α-lead(IV) oxide (Pbcn, No. 60) by DFT-HSE06 => calculated band gap 0.20 eV [measured: PbO2 (β, P42/mnm): optical gap 1.7 eV]
cubic gallium(III) arsenide by B3PW91 => calculated band gap 1.53 eV [measured: band gap 1.42 eV (zincblende, 300 K, spectroscopic ellipsometry)]
orthorhombic tin(II) bromide iodide (SnIBr) (Pnma, No. 62) by r2SCAN+rVV10 => calculated band gap 2.63 eV
tetragonal LuCo2P2 (I4/mmm, No. 139) by DFT-r2SCAN => calculated band gap 0.00 eV
BaThAt6 (P21) by DFT-r2SCAN => calculated band gap 2.90 eV
tetragonal CoCuAl3 (I4mm, No. 107) by DFT-r2SCAN => calculated band gap 0.00 eV
GeSnO4 (C2) by DFT-HSE06 => calculated band gap 4.15 eV
orthorhombic aluminium tetraoxycarbide (Al4CO4) (Cmc21, No. 36) by DFT-r2SCAN => calculated band gap 3.91 eV
tetragonal RbNaO (P4/nmm, No. 129) by DFT-HSE06 => calculated band gap 3.81 eV
orthorhombic silver(I) perrhenate (AgReO4) (Pnma, No. 62) by DFT-HSE06 => calculated band gap 4.40 eV
orthorhombic tin(II) sulfide (SnS) (Pnma, No. 62) by WC => calculated band gap 0.61 eV [measured: band gap 1.06 eV (single crystal, XPS and inverse photoemission)]
tetragonal Cs2SrCaBr6 (I4/m, No. 87) by r2SCAN+rVV10 => calculated band gap 5.20 eV